beta-silver aluminate / r2SCAN meta-GGA / incompressibility 122 GPa
KNi3AlSi3O12H2 (No. 1) / r²SCAN+U / absolute value of eQV_zz/h at the aluminum nucleus 1.53 MHz / highest NQR transition frequency for Al 0.458 MHz
amorphous Sb27Ge8Se57Te8 / r²SCAN+rVV10 (remark: a learned potential made the glass) / ρ 4.99 g/cm^3
ZnYP (No. 187) / HSE06 hybrid DFT / lowest optical-branch frequency at the BZ center (negative for an imaginary mode) 40.03 1/cm
CuLa3O6 (No. 36) / r2SCAN meta-GGA / hydrostatic pressure coefficient of the energy gap -5.6 meV/GPa / calculated band gap volume deformation potential 0.64 eV / calculated direct band gap deformation potential ∂Eg,dir/∂ln V 0.48 eV / slope of ln(magnetic moment) vs. ln(volume) 0.10 / modulus of hydrostatic compression 115 GPa
K6OTe2 (No. 164) / r²SCAN+rVV10 / conduction-band density-of-states effective mass 0.33 m_0 / Nc at 300 K 4.8e+18 per cm³ / CB1–CB2 separation 1.95 eV / effective hole mass 6.4 m_0 / mh* (DOS) 6.9 m_0 / valence-band effective DOS at 300 K 4.6e+20 per cm³
tin(II) oxide carbodiimide (No. 56), V_N, equilibrated with the crystal's decomposition phases / r²SCAN with HSE06 band edges / E_form (EF at midgap) 1.78 eV
LaU2O7 (P21/m) / r²SCAN+U / conduction-band density-of-states effective mass 6.4 m_0 / Nc at 300 K 4.1e+20 per cm³ / gap to the next-higher conduction band in the same spin channel 0.00 eV / energy of the opposite-spin conduction band minimum above the CBM 0.07 eV / effective hole mass 3.7 m_0 / mh* (DOS) 2.6 m_0
Co9SmSi4 (No. 140) / r2SCAN meta-GGA / local magnetic moment on Sm excluding 4f moments -0.06 μB / local magnetic moment on Si excluding 4f moments -0.05 μB
anatase titanium dioxide (No. 141), Al_Ti, at the allowed chemical potentials that minimize its formation energy / r²SCAN with HSE06 band edges / formation energy in the -1 charge state with the Fermi level at the valence band maximum 2.57 eV
FeMoP2 (No. 194) / r2SCAN meta-GGA / CIE 1976 lightness 72 / CIE 1976 a* coordinate 3 / b* -3 / C* (CIELAB color) 4
Ni3Ru5 (No. 229) / HSE06 hybrid DFT / magnetic moment per atom 0.4 Bohr magnetons per atom
K2SnS6H6 (No. 148) / HSE06 hybrid DFT / calculated energy band gap 3.1 eV
potassium ozonide (No. 140), (101) facet, outermost layer O, subsurface O and K2O2, from the bulk band edges / HSE06 hybrid DFT / VBM depth below vacuum 6.6 eV
La2BaTe3 (No. 71) / r²SCAN+rVV10 / mean imaginary part of the interband dielectric function from 800 to 2500 nm 4.3
Au2MgCa (No. 166), (10-10) facet, 9.4 Å thick film / DFT (PBEsol) / work function Φ 3.3 eV
UCdSr2O6 (No. 14) / r2SCAN meta-GGA / ωLO,max 662 1/cm
YbVO4 (I41/amd) / HISS (remark: doubtful: the run may have ended in a false, metastable or unconverged electronic or spin state) / calculated energy band gap 0.0 eV [measured: band gap = 3.79 eV (optical absorption)]
VMnLiO4 (No. 63), at T = 300 K / r²SCAN+U / cubic anharmonic force as a percentage of the harmonic force at classical thermal displacements 16 / % of heat-carrying phonon scattering from 4ph processes 6 / percentage of lattice thermal conductivity from wave-like tunnelling 7
Sn3Au2Pt (No. 167) / r2SCAN meta-GGA / ΔHf -0.3 eV per atom
NbZr3C2N2 (No. 166) / DFT (PBEsol) / N(E) within ~0.2 eV of EF 0.312 states/eV per atom / G_Hill 184.4 GPa / Young's modulus (Voigt–Reuss–Hill average) 451.1 GPa / elastic modulus C11 507.7 GPa / elastic modulus C12 132.2 GPa / elastic modulus C13 171.8 GPa
Pd2MgCa2 (No. 71) / r²SCAN, for the best-conducting or the mean polarisation (remark: above a zero of ε1 at 2.38 eV that is too damped to count) / lowest plasmon energy for the most conductive or the average polarisation 7.43 eV
TiNaCs2F6 (No. 12) / r²SCAN+U / energy offset ΔE to the next same-spin valence band 0.07 eV
C24H12F6 (No. 2) / HSE06+D3(BJ) / calculated energy band gap 2.4 eV
CuLiH (No. 123) / r²SCAN+SOC / V/N 9 Å^3/atom
KAuI4O12 (No. 5), (100) facet, outermost layer half a plane of O, subsurface half a plane of O and I / r2SCAN meta-GGA / position of filled surface states above the valence band edge 0.23 eV / mean tensile surface stress (τ11 + τ22)/2 0.6 N/m
HfZnN2 (No. 156), at T = 600 K / r2SCAN meta-GGA / cubic anharmonic force as a percentage of the harmonic force at classical thermal displacements 22 / % of heat-carrying phonon scattering from 4ph processes 16 / percentage of lattice thermal conductivity from wave-like tunnelling 9
BiAuAs (No. 156) / r2SCAN meta-GGA / Drude plasma frequency 7.59 eV / square root of the mean-square Fermi velocity 10.5 ×10⁵ m/s / bulk resistivity × electron mean free path 9.68 ×10⁻¹⁶ Ω m² / minimum unscreened plasma frequency 6.76 eV / max. plasma freq. 7.98 eV / resistivity–mean free path product along the best axis 8.93 ×10⁻¹⁶ Ω m²
Ta5As2P3 (No. 187) / PET-OMat-S (machine-learned potential) / lowest optical-branch frequency at the BZ center (negative for an imaginary mode) 76.80 1/cm
AuAgSe (No. 12), (11-1) facet / r2SCAN meta-GGA / VBM depth below vacuum 5.2 eV
TiSi3C4 (P3m1) / HISS / calculated energy band gap 1.9 eV
GaAgSr2N (No. 11) / r2SCAN meta-GGA / ΔHf -0.5 eV per atom